Computed values

| Formula | Symmetry | Case | Functional | Remark | Result | experimental value |
|---|---|---|---|---|---|---|
| Fm-3m MgO(100) on Pnma SnS(100) | - | - | r2SCAN+rVV10 with HSE06 band edges | - | valence-band offset (film minus the substrate) -1.81 eV; conduction-band offset (film minus the substrate) 3.65 eV | - |
| CaYCo₂N₂ | P4̄m2 | double counting: following, bands: r2scan, kelvin: 600 | r2SCAN+DMFT at 600 K | - | DMFT magnetic-ion character of the band-edge states (lesser of the two edge values, 0 if there is no gap or a broad band defines it) 0.00 % | - |
| D023 ZrAl3 | I4/mmm | - | PET-MAD (a learned potential that was trained on r2SCAN), at its own relaxed structure and not DFT's | - | formation energy from the elements -0.51 eV atom⁻¹ | formation enthalpy = -206 kJ/mol (at 298 K, by solution calorimetry) |
| CdTe(001)–Ta₂AlC interface | - | - | r²SCAN | - | interface energy 0.53 J/m² | - |
| Sr2CuAg3 | Fmmm | - | r²SCAN | - | closest Cu–Ag contact distance 2.59 Å; closest Sr–Ag contact distance 3.34 Å | - |
| CsCoScSe₃ | Cmcm | - | r2SCAN+rVV10 | without LO-TO splitting | ω_max(Γ) 274 cm^-1 | - |
| Mo₂TeSe₂S (0001) surface | P3m1 | terminated by Se over Mo, Se and S | r2SCAN+rVV10 | - | workfunction 5.06 eV | - |
| Ga₃Al₂P₃N₂ | R3m | - | PBEsol | without LO-TO splitting | ω_max(Γ) 602 cm^-1 | - |
| C₁₄H₁₆N₂O₈Zn | P1̄ | - | r2SCAN+rVV10 | - | bandgap pressure coefficient α_P -14.8 meV/GPa; computed bandgap volume deformation potential α_V 0.26 eV; computed hydrostatic deformation potential of the lowest direct gap (dE/d ln V) 0.16 eV; K 17.8 GPa | - |
| HgCN2 | P21/c | - | r2SCAN and r2SCAN+rVV10 | - | highest LO frequency of the IR-active modes 2204 cm^-1 | - |
| MgZrN2 | R-3m | -2% biaxial strain in the (0001) plane | MACE-MPA-0+D3(BJ) (machine-learned potential) | - | strain energy 14.09 meV/atom; mean in-plane stress σ_∥ (positive = tensile) -10.36 GPa | - |
| InOBr | Pmmn | lattice fixed to that of TlOBr | HSE06+D3(BJ) | - | computed band gap 3.26 eV | - |
| SrLa₂Sn₂ | P4/mbm | - | r²SCAN | - | imaginary dielectric function ε_2 (interband only) at 0.5 eV 15; imaginary dielectric function ε_2 (interband only) at 0.75 eV 15; imaginary dielectric function ε_2 (interband only) at 1 eV 18; imaginary dielectric function ε_2 (interband only) at 1.25 eV 19; imaginary dielectric function ε_2 (interband only) at 1.5 eV 19; imaginary dielectric function ε_2 (interband only) at 2 eV 16 | - |
| Au₄Ag (110) surface | C2/m | film thickness 6.9 Å | HSE06 | doubtful: it includes the strain energy of another functional's geometry | surface energy 1.05 J/m² | - |
| Zn3BeSe4 | I-42m | V on Zn's site, site 4d at 0 0.5 0.25 | r2SCAN with HSE06 band edges | - | emission FWHM at 300 K for hole capture in charge state 0 0.35 eV | - |
| YBiO₂I₂ | P4mm | 2D form, 3L | LDA | - | cleaving energy 0.17 J/m² | - |